First-principles data

Crystal & Symmetry & Method & Result & experiment \\
\hline
LaSc(AsO₄)₂ & P-3m1, No. 164 & r²SCAN & shear modulus 39.8 GPa; Young's modulus 106 GPa; Poisson ratio 0.33; density 4.36 g/cm³; hydrostatic bulk modulus 106 GPa; universal anisotropy index 1.5 & - \\
TiTa3Cr8 & R3m & r²SCAN & shear modulus 89.6 GPa; Young's modulus 240 GPa; Poisson ratio 0.34; density 10.3 g/cm³; hydrostatic bulk modulus 248 GPa; universal anisotropy index 0.09 & - \\
K2NiF4-type Sr₂FeO₄ & - & r2SCAN+U & shear modulus 70.8 GPa; Young's modulus 179 GPa; Poisson ratio 0.26; density 5.30 g/cm³; hydrostatic bulk modulus 126 GPa; universal anisotropy index 0.05 & - \\
NaErTi₂O₆ & Pmc2₁, No. 26 & r2SCAN+rVV10 & shear modulus 92 GPa; Young's modulus 234 GPa & - \\
MgHf₂N₃ & Pnma, No. 62 & r²SCAN & shear modulus 183.4 GPa; Young's modulus 440 GPa & - \\
AgHfO(PO₄) & C2/c, No. 15 & r²SCAN & shear modulus 35.1 GPa; Young's modulus 94.4 GPa; Poisson ratio 0.35; density 6.29 g/cm³; hydrostatic bulk modulus 89.7 GPa; universal anisotropy index 6.4 & - \\
normal spinel zinc ferrite & - & r2SCAN+U & shear modulus 75 GPa; Young's modulus 198 GPa & shear modulus = 62.5 GPa (single crystal, Hill average of ultrasonic elastic constants of Watanabe et al.) \\
CaAgSi & Imm2, No. 44 & r²SCAN & shear modulus 43.2 GPa; Young's modulus 107 GPa; Poisson ratio 0.24; density 4.75 g/cm³; hydrostatic bulk modulus 67.9 GPa; universal anisotropy index 0.25 & - \\
Ca3Cu8O11 & Ama2 & r2SCAN+U+rVV10 & shear modulus 56 GPa; Young's modulus 148 GPa & - \\
CaFePdGe₂ & I-4m2, No. 119 & r²SCAN & shear modulus 42.4 GPa; Young's modulus 110 GPa; Poisson ratio 0.30; density 6.35 g/cm³; hydrostatic bulk modulus 90.7 GPa; universal anisotropy index 0.09 & - \\
YInSn & Cmcm & r²SCAN & shear modulus 34.8 GPa; Young's modulus 87.6 GPa; Poisson ratio 0.26; density 6.85 g/cm³; hydrostatic bulk modulus 59.4 GPa; universal anisotropy index 0.95 & - \\
Dy₂Au₂Sn & P4₂/mnm, No. 136 & r²SCAN & shear modulus 37.8 GPa; Young's modulus 99.2 GPa; Poisson ratio 0.31; density 12 g/cm³; hydrostatic bulk modulus 86.4 GPa; universal anisotropy index 0.39 & - \\